Computed values

formula; space group; case; functional; remark; result; expt.
RuAl4; Cm, monoclinic; -; DFT (r2SCAN); -; "modulus of elasticity in shear 68.1 GPa; Young's modulus E 175 GPa; lateral contraction ratio ν 0.28; density ρ 4.66 g/cc; bulk modulus B 135 GPa; universal anisotropy 0.24"; -
Zr4AgGa; I422, tetragonal; -0.8% uniaxial strain along [100]; hybrid DFT (HSE06); -; computed bandgap 0.00 eV; -
Li2HgP4O12; P21/c; -; DFT (r2SCAN); -; "computed smallest direct gap 4.03 eV; computed energy gap including spin-orbit interaction 3.97 eV"; -
Ag2MnGeSe4; Pmn2_1, orthorhombic; -; hybrid DFT (HSE06); -; computed smallest direct gap 1.36 eV; -
bilayer NiSe2; -; -; r2SCAN+rVV10; this method failed a lab check: work of separation; work of adhesion 0.431 J/m2; -
MgMn2Sb4O12; P1; -; r2SCAN+U; -; paramagnetic Curie–Weiss temperature -7.0 K; -
YRh3C; Pm-3m, cubic; (111)-oriented surface; DFT (r2SCAN); -; WF 4.45 eV; -
Pd6CuSn; P4/mmm, tetragonal; -; DFT (r2SCAN); -; "unscreened plasma frequency 4.90 eV; √⟨v_F²⟩ 4.06 ×10⁵ m/s; λ × ρ_0 9.78 ×10⁻¹⁶ Ω m²; ω_p,min 4.78 eV; plasma frequency along the direction where it is highest 5.13 eV; ρλ along the most favorable axis 8.61 ×10⁻¹⁶ Ω m²"; -
Ga8O5(BO4)(BO3)3; Cm, monoclinic; -; hybrid DFT (HSE06); -; computed bandgap 4.82 eV; Ga8O5(BO4)(BO3)3 (C2/m): band gap = 4.46 eV (powder, sol-gel synthesis)
Cr5Ir; P4/mmm, tetragonal; -; PET-OMat-S (machine-learned potential); -; volume 12.1 A^3/atom; -
SrPt3O6; Immm, orthorhombic; (110)-oriented surface; DFT (r2SCAN); -; surface energy σ 0.60 J/m2; -
Rh2Pt7; C2/m, monoclinic; -; r2SCAN+rVV10; -; "modulus of elasticity in shear 96 GPa; Young's modulus E 257 GPa"; -
LiNbO3-type lithium tantalate; -; -; r2SCAN+D3(BJ)-ATM; -; computed bandgap 4.39 eV; optical gap = 4.64 eV (single crystal, optical absorption)
Pd3AuTe6; R3, rhombohedral; -; r2SCAN+rVV10; -; "Pd-4d N(E_F) per eV per Pd atom 0.31; Au-5d N(E_F) per eV per Au atom 0.22; Te-5s N(E_F) per eV per Te atom 0.033; Te-5p N(E_F) per eV per Te atom 0.59"; -
RbScO2; R-3m; at 600 K; DFT (r2SCAN); -; "frequency at 50% cumulative lattice thermal conductivity for 100 nm grains 115 cm-1; frequency at 90% cumulative lattice thermal conductivity for 100 nm grains 334 cm-1"; -
C13H18BrNO2; P2_1, monoclinic; -; r2SCAN with spin–orbit coupling; -; "valence-band spin-splitting energy 0.00 meV; spin splitting of the conduction band 0.00 meV"; -
CrSiF6; P-1, triclinic; -; r2SCAN+U; -; "average on-site IFC (Cr) 212 N/m; average on-site IFC (Si) 619 N/m; average on-site IFC (F) 188 N/m"; -
Hf3ZrSn2C2; P3m1, trigonal; -; DFT (r2SCAN); -; ρλ along the worst axis 25.7 ×10⁻¹⁶ Ω m²; -
NiZnAsBr; Pmmn, orthorhombic; -; r2SCAN+rVV10; -; volume 21.2 A^3/atom; -
Mg6ZnVO8; P4/mmm, tetragonal; at 600 K; r2SCAN+U; -; "phononic part of the thermal conductivity for heat flow along the crystallographic a axis 11 W/m-K; lattice thermal conductivity along the b axis 11 W/m-K; phonon thermal conductivity parallel to c 9.6 W/m-K"; -
HoPdSn; Pnma; -; DFT (r2SCAN); -; "density ρ 9.95 g/cc; E_hull (compound itself excluded from the hull) 10 meV/atom; density of states at the Fermi level 0.41 per eV per atom"; -
Er2OsAl3; P6_3/mmc, hexagonal; -; DFT (r2SCAN); -; K_0 118 GPa; -
BaSe3; P-421m; -; DFT (r2SCAN); -; "modulus of elasticity in shear 20 GPa; Young's modulus E 51 GPa"; -
Fe3Al5; P4/mmm, tetragonal; neutral aluminum vacancy (V_Al) (site 3 of 3), 32-atom cell; DFT (PBEsol); -; "density of states N(E) averaged over approximately E_F ± 0.4 eV 0.776 states/eV per atom; spin polarization around the Fermi energy -17.04 %; cell spin magnetic moment 3.041 μ_B; maximum spin magnetic moment on a single atom 1.196 μ_B"; -